Computed values

According to DFT (r2SCAN), In2Sc6N in Fm-3m, cubic has an absorption of a small sphere in water (400 to 700 nm) of 19 μm²/μm³ and an absorption of a small sphere in water (700 to 1350 nm) of 5.0 μm²/μm³.

According to DFT (r2SCAN), Pb2NaKF6 in P21/c, monoclinic has a field gradient Vzz (K) of -3.59 ×10²¹ V/m², a field gradient's asymmetry (K) of 0.15, a quadrupole coupling size (K) of 5.24 MHz, a highest NQR line (K) of 2.63 MHz, a field gradient Vzz (Na) of -0.84 ×10²¹ V/m² and a field gradient's asymmetry (Na) of 0.65.

At the r²SCAN+rVV10 with HSE06 band edges level, P-3m1 HfS2(0001) on R-3c Al2O3(0001) shows a valence offset (film less substrate) of 0.52 eV and a conduction offset (film less substrate) of -5.83 eV.

At the DFT (r2SCAN) level, stannite InZn2CuS4 shows a band edge's slope at 300 K (conduction edge at a fixed lattice) of -0.19 meV/K, a band edge's zero point shift (conduction edge at a fixed lattice) of -38 meV and a band edge's shift at 300 K (conduction edge at a fixed lattice) of -77 meV.

According to r²SCAN with HSE06 band edges, Dy_Mg in brannerite-type magnesium metavanadate in C2/m, monoclinic (remark: further charges may be stable) has a unpaired electrons outside 4f shells (charge +1) of 0.00 and a unpaired electrons outside 4f shells (charge 0) of 1.

According to DFT (r2SCAN), InY3O6 in Cmc21, orthorhombic (remark: signs depend on the cell's orientation) has an electrons' part of the Pockels coefficient (r23) of 0.22 pm/V, an electrons' part of the Pockels coefficient (r33) of 0.22 pm/V, an electrons' part of the Pockels coefficient (r13) of -0.05 pm/V, an electrons' part of the Pockels coefficient (r51) of -0.04 pm/V and an electrons' part of the Pockels coefficient (r42) of 0.21 pm/V.

At the hybrid DFT (HSE06) level, Ba6As3O in Cmc21, orthorhombic shows a computed band gap of 0.0 eV.

At the hybrid DFT (HSE06) level, SnLi2I6 in P-31m, trigonal shows a computed least direct gap of 1.53 eV, a computed band gap with spin-orbit coupling of 1.17 eV and a computed least direct gap with spin-orbit coupling of 1.22 eV.

When Mn3Pt (cubic L1_2, Pm-3m) is measured, the band gap is 0 eV (metallic, no gap). According to DFT (r2SCAN), Mn3Pt in Pmmn has a computed band gap with spin-orbit coupling of 0.00 eV.

According to r²SCAN+rVV10, C20H22N2O10 in P-1, triclinic has a gap slope with pressure of -65.5 meV/GPa, a computed gap slope with log volume of 0.92 eV, a computed least direct gap slope with log volume of 0.36 eV and a hydrostatic bulk modulus of 14.1 GPa.

According to DFT (r2SCAN), ScCo3B2 in P6/mmm (+0.75% shear strain between [11-20] and [0001]) has a mean distance to the nearest neighbour of 2.156 Å, a shortest distance from Co to its first shell of neighbours of 2.022 Å and a longest distance from Co to its first shell of neighbours of 2.035 Å.

At the r²SCAN+rVV10 level, TiBa3Sb3 in Cmce, orthorhombic shows a computed least direct gap of 0.45 eV and a computed band gap with spin-orbit coupling of 0.40 eV.

According to DFT (r2SCAN), MgTiPt4Zn2 in P4/mmm has a quadrupole coupling size (Ti) of 2.62 MHz and a highest NQR line (Ti) of 0.561 MHz.

At the r²SCAN+rVV10 with HSE06 band edges level, N on Se's site in AgIn3P2Se2 in P-4m2 shows a zero phonon line (hole capture at charge -1) of 0.65 eV, a relaxation energy (hole capture at charge -1) of 0.11 eV, an emission peak if radiative (hole capture at charge -1) of 0.53 eV and an emission width at 300 K (hole capture at charge -1) of 0.18 eV.

According to r²SCAN+rVV10, ZnSr2As2 in Cmc21, orthorhombic (at a temperature of 600 K) has a lattice thermal conductivity of 0.85 W/(m K), an isotopically pure lattice thermal conductivity of 0.85 W/(m K), a lattice thermal conductivity in 100 nm grains of 0.76 W/(m K), a lattice thermal diffusivity of 0.56 mm²/s, an isochoric heat capacity of 1.53 MJ/(m³ K) and a heat capacity weighted anharmonic linewidth percent of frequency of 7.0.

According to rVV10, CoCrGe in P63/mmc, hexagonal has a density of states within about 0.4 eV of the Fermi level of 1.059 states/eV per atom, a spin polarisation near the Fermi level of 13.40 % and a largest spin moment on one atom of 1.954 μB.

At the DFT (r2SCAN) level, Fe7Ti5Sb4 in P-43m, cubic shows a shear modulus of 74 GPa and a Young's modulus of 188 GPa.

According to DFT (r2SCAN), AgPd4Y5 in P4/mmm, tetragonal has a states at the Fermi level per eV per atom of its element (Y 4d) of 0.71, a states at the Fermi level per eV per atom of its element (Pd 4d) of 0.19 and a states at the Fermi level per eV per atom of its element (Ag 4d) of 0.063.

At the r²SCAN+rVV10 level, MgCaBaSbP in Cmc21, orthorhombic shows a rms displacement along one axis at 0 K (Ba) of 0.042 Å, a rms displacement along one axis at 0 K (Ca) of 0.054 Å, a rms displacement along one axis at 0 K (Mg) of 0.059 Å, a rms displacement along one axis at 0 K (Sb) of 0.039 Å and a rms displacement along one axis at 0 K (P) of 0.055 Å.

At the the study of doping limits (r²SCAN, against HSE06's band edges) level, scheelite-type scandium vanadate in I41/a, tetragonal shows a n-type doping limit below the conduction-band bottom of 0.21 eV and a p-type doping limit above the valence-band top of 1.54 eV.

At the DFT (r2SCAN) level, Ir2LaGeAs in P4/nmm, tetragonal shows a states at the Fermi level per eV per atom of its element (La 5d) of 0.49, a states at the Fermi level per eV per atom of its element (La 4f) of 0.058, a states at the Fermi level per eV per atom of its element (Ir 5d) of 0.28, a states at the Fermi level per eV per atom of its element (Ge 4s) of 0.021, a states at the Fermi level per eV per atom of its element (Ge 4p) of 0.22 and a states at the Fermi level per eV per atom of its element (As 4s) of 0.065.

According to WC, AlZn3Ba4 in Pmm2, orthorhombic (under +2.25% shear between [100] and [001]) has a computed band gap of 0.0 eV.

At the r²SCAN+rVV10 shifted to the HSE06 gap level, NdRbTeSe in R3m, rhombohedral shows a refractive index at long wavelengths of 2.40, an electronic permittivity of 5.76, a refractive index at 589 nm of 2.65, a birefringence at long wavelengths of 0.153, a birefringence at 589 nm of 0.272 and an onset of direct absorption at 1 per μm of 2.78 eV.

At the DFT (r2SCAN) level, ScNiZn in Cmcm shows a density of 6.13 g/cm³, an energy above competing phases of -14 meV/atom, a cohesive energy of 3.86 eV/atom and a states at Fermi level of 0.57 per eV per atom.